First-principles data

compound & symmetry & theory & atomic volume [A^3/atom] & measured \\
\hline
ZrCoSn & P$\bar{6}$2m, hexagonal & r²SCAN & 17.6 & volume 17.48 Å³/atom (diffraction) \\
NiAgCu2In2 & P3m1 & HSE & 15.6 & - \\
CuFe$_2$Ti$_3$(PO$_4$)$_6$ & P1, triclinic & r2SCAN+U & 12.2 & - \\
CsCl-type ErAu & - & r²SCAN & 22.1 & volume 22.08 Å³/atom (diffraction) \\
Li$_4$MnAlO$_6$ & C2, monoclinic & r2SCAN+U & 8.1 & - \\
RuPt$_2$Ni$_2$Si$_5$ & P4mm, tetragonal & PET-OMat-S (machine-learned potential) & 12.9 & - \\
Sr$_2$Zn$_3$InAl$_4$ & P$\bar{4}$m2, tetragonal & r²SCAN & 21.6 & - \\
copper & Im$\bar{3}$m, cubic & r²SCAN & 11.5 & Cu (Fm-3m): volume 11.81 Å³/atom (diffraction) \\
CoGaAl2O6 & P2/c & r²SCAN & 8.8 & - \\
In$_{12}$Sn$_2$Bi$_7$ & P$\bar{6}$, hexagonal & r2SCAN+rVV10 & 28.8 & - \\
NiPt$_2$S$_6$ & P$\bar{3}$1m, trigonal & r2SCAN+rVV10 & 18.2 & - \\
Ba3NiGe2O8 & P-3m1 & r2SCAN+U & 14.9 & - \\